Calculated properties

formula & symmetry & system & method & remark & result & experiment \\
\hline
Li₃Mn₃BiAs₂ & P-62m & - & r²SCAN & - & magnetic moment 0.00 μB per atom & - \\
rock-salt RbCl & - & under 0.5 GPa pressure & PBEsol & without LO-TO splitting & highest zone-center phonon 121 cm⁻¹ & RbCl (Fm-3m): highest zone-centre phonon 118 cm⁻¹ (film, far-infrared transmission) \\
ZrMo₃ & Pm-3n & (110)-oriented surface & r²SCAN & - & work function 4.27 eV & - \\
Pd₂AuBi & Fm-3m & - & r²SCAN & - & magnetic moment 0.00 μB per atom & - \\
LiMnAs & P4/nmm & transition: Néel & r2SCAN+rVV10 fit to orders & - & Curie-Weiss temperature by the fit to orders -2135 K & - \\
KScSn₂O₆ & P4/mmm & - & r²SCAN & - & calculated band gap 1.84 eV & - \\
GeNF & P2₁3 & - & r²SCAN & - & density 5.12 g/cm³; cohesive energy 4.27 eV/atom & - \\
Nb3Sb & Pm-3n & -1.2% uniaxial strain along [001] & PBEsol & - & calculated band gap 0.00 eV & unstrained Nb3Sb (Pm-3n): band gap 0 eV (a metal, no gap) \\
needle-like SrHfSe3 & Pnma & - & r2SCAN+rVV10 & - & electron effective mass 0.51 electron masses & - \\
AgNiF4 & P21/c & - & r2SCAN+U & - & density 5.35 g/cm³; energy above competing phases 23 meV/atom & - \\
CsSnCl₃ & Cmcm & - & HSE06 & - & calculated band gap 2.99 eV & CsSnCl3 (phase not stated): band gap 2.8 eV \\
cubic AlAs & - & ε = +1.6% along [001], all other strain components zero & revPBE & - & energy relative to the unstrained cell 1.919 meV/atom; uniaxial stress, positive in tension 1.608 GPa & - \\
MnFe₂Co & Imm2 & (010)-oriented surface, 8.1 Å thick film & PBE & - & surface energy 2.39 J/m² & - \\
Ti₂Si₂N₅ & P-3m1 & - & r2SCAN+rVV10 & - & magnetic moment 0.00 μB per atom & - \\
La₃LuO₆ & Cm & (010)-oriented surface, 3.8 Å thick film & PBE & - & calculated band gap 2.74 eV & - \\
ScSn₂NbO₆ & R3 & - & r2SCAN+rVV10 & - & formation energy -2.54 eV per atom & - \\
otavite (CdCO₃) & R-3c & - & PBEsol & - & electron effective mass 0.58 electron masses & - \\
Ru2IrO6 & P42/mnm & - & PBE & - & shear modulus 100 GPa; Young's modulus 267 GPa & - \\
Tl₂PdSe₂ & Cmcm & - & r2SCAN+rVV10 & - & formation energy -0.40 eV per atom & - \\
HfSn₂GeO₈ & Cmm2 & - & GW (G₀W₀@PBEsol) & - & calculated smallest direct gap 3.534 eV & - \\
CaMg2As2 & P-3m1 & +1.5% biaxial strain in the (0001) plane, other dimensions held & GW (G₀W₀@PBE) & - & calculated smallest direct gap 2.226 eV & - \\
NaCl-type ZrB & - & - & r²SCAN & - & electron-phonon coupling constant λ 0.510; electrons' mean free path at 300 K 6.906 nm & - \\
CaAlGeH & R-3m & - & r2SCAN+rVV10 & - & magnetic moment 0.00 μB per atom & - \\
Li₂AgFeCl₆ & R-3 & - & r2SCAN+U & - & calculated least direct gap 1.62 eV & - \\